Q: What unit cell volume has been measured for PrFe4Sb12 (skutterudite, Im-3, 34 atoms per cell)?
A: 760.8 Å³, or 22.38 Å³ per atom.

Q: What unit cell volume has been measured for Nb3Ga2 (P4/mbm, 10 atoms per cell, diffraction)?
A: 167.7 Å³, or 16.77 Å³ per atom.

Task: give the experimental result for V3Al (A15, Pm-3n, 8 atoms per cell).
Answer: unit cell volume 112.6 Å³, or 14.08 Å³ per atom

Q: What unit cell volume has been measured for Ho3Ga5O12 (Ia-3d, 160 atoms per cell, 295 K, powder X-ray diffraction)?
A: 1853 Å³, or 11.58 Å³ per atom.

Task: give the experimental result for CdH6C6INO3 (P-1, 36 atoms per cell, 296 K, diffraction).
Answer: unit cell volume 471.4 Å³, or 13.09 Å³ per atom

Q: What unit cell volume has been measured for CdF2 (cubic, Fm-3m, 12 atoms per cell)?
A: 156.4 Å³, or 13.03 Å³ per atom.

Q: What unit cell volume has been measured for YbZn2Sb2 (P-3m1, Z = 1, X-ray diffraction)?
A: 127.1 Å³, or 25.42 Å³ per atom.

Task: give the experimental result for PrP (Fm-3m, 8 atoms per cell, diffraction).
Answer: unit cell volume 206.2 Å³, or 25.78 Å³ per atom

Task: give the experimental result for C4H2K3N4O3OsS (P-1, Z = 2, 293 K, diffraction).
Answer: unit cell volume 565.7 Å³, or 15.71 Å³ per atom

Q: What unit cell volume has been measured for La3PI3 (I4132, 56 atoms per cell, diffraction)?
A: 1919 Å³, or 34.27 Å³ per atom.

Task: give the experimental result for CdBi2O4 (I41/amd, Z = 16, 293 K, diffraction).
Answer: unit cell volume 1958 Å³, or 17.49 Å³ per atom

Q: What unit cell volume has been measured for Nb3Sn (A15, Pm-3n, 8 atoms per cell, 298 K, cubic, stoichiometric)?
A: 148.3 Å³, or 18.54 Å³ per atom.

Q: What unit cell volume has been measured for BaTiO3 (tetragonal, P4mm, Z = 1, polycrystal, X-ray diffraction)?
A: 64.16 Å³, or 12.83 Å³ per atom.

Task: give the experimental result for Co2MoB4 (Immm, Z = 2, single crystal, 293 K, single-crystal X-ray diffraction).
Answer: unit cell volume 115.9 Å³, or 8.28 Å³ per atom

Q: What unit cell volume has been measured for Al2SiO5 (Pnnm, Z = 4, 298 K, diffraction)?
A: 342.4 Å³, or 10.70 Å³ per atom.

Task: give the experimental result for MgSiO3 (P21/c, Z = 8, diffraction).
Answer: unit cell volume 415.4 Å³, or 10.39 Å³ per atom